DFT results

Cl8LiNaY2 (Cmmm)
functional: DFT-HSE06
calculated minimum direct band gap: 5.27 eV
calculated SOC-corrected band gap: 5.27 eV

C12H2F8N2 (P21/c)
functional: DFT-HSE06
calculated minimum direct band gap: 2.87 eV
calculated SOC-corrected band gap: 2.81 eV

HfO6SbY (P-31c)
functional: DFT-HSE06
calculated minimum direct band gap: 5.49 eV
calculated SOC-corrected band gap: 5.49 eV
calculated spin-orbit-corrected direct band-gap energy: 5.49 eV

CaH6HoNa (P-6)
functional: DFT-HSE06
remark: 4f levels left out
calculated minimum direct band gap: 4.74 eV

AlNaNpO5 (C2/c)
functional: DFT-HSE06
calculated minimum direct band gap: 3.80 eV

KAg2SbS3 (P-1)
functional: BEEF-vdW
calculated minimum direct band gap: 1.90 eV

Ca2MoO6Ta (P21/m)
functional: r2SCAN+U
calculated minimum direct band gap: 2.43 eV
calculated SOC-corrected band gap: 2.26 eV

BaZnO2 (P3121)
functional: DFT-HSE06
calculated minimum direct band gap: 3.99 eV
calculated SOC-corrected band gap: 3.97 eV

Na3La(BO3)2 (P21/c)
functional: DFT-HSE06
calculated minimum direct band gap: 5.44 eV
ρ: 3.48 g cm⁻³

AlCsFO4P (P213)
functional: HSEsol
calculated minimum direct band gap: 6.73 eV
ρ: 3.08 g cm⁻³

Cu2O4Se (C2/m)
functional: r2SCAN+U
calculated minimum direct band gap: 1.83 eV
experiment: Cu2O4Se (cubic chiral, P213): band gap 2.5 eV (single crystal, 15 K, spectroscopic ellipsometry)

Al2Cs2F2O3 (C2/m)
functional: DFT-r2SCAN
calculated minimum direct band gap: 5.05 eV

MnO6Pd2 (P-31m)
functional: DFT-HSE06
calculated minimum direct band gap: 3.09 eV

HMg2N2Sc (R3m)
functional: DFT-HSE06
calculated minimum direct band gap: 3.70 eV

ordered ZnSe0.25S0.75 (R3m)
functional: DFT-HSE06
calculated minimum direct band gap: 2.72 eV
calculated SOC-corrected band gap: 2.60 eV

C6H8Cu2Mo3N6O10 (P-1)
functional: DFT-HSE06
calculated minimum direct band gap: 2.71 eV
calculated SOC-corrected band gap: 2.68 eV

Ni2V4O9 (Cc)
functional: r2SCAN+U+rVV10
calculated minimum direct band gap: 0.43 eV

Rb2Pu2O7 (Imma)
functional: DFT-HSE06
calculated minimum direct band gap: 2.32 eV

CeCl6Rb2 (P-3m1)
functional: DFT-HSE06
calculated minimum direct band gap: 3.14 eV
calculated SOC-corrected band gap: 3.05 eV

half-Heusler RhSbTi
functional: DFT-HSE06
calculated minimum direct band gap: 2.38 eV

three-layer Aurivillius Bi2La2O12Ti3
functional: DFT-HSE06
calculated minimum direct band gap: 3.84 eV
calculated SOC-corrected band gap: 3.59 eV
calculated spin-orbit-corrected direct band-gap energy: 3.76 eV

F6FeKNi (P312)
functional: r2SCAN+U
calculated minimum direct band gap: 3.58 eV

Cs4O12PbU3 (Im-3m)
functional: DFT-HSE06
calculated minimum direct band gap: 3.78 eV
calculated SOC-corrected band gap: 3.04 eV
calculated spin-orbit-corrected direct band-gap energy: 3.04 eV

C18H14BrN (P1)
functional: r2SCAN+rVV10
calculated minimum direct band gap: 3.22 eV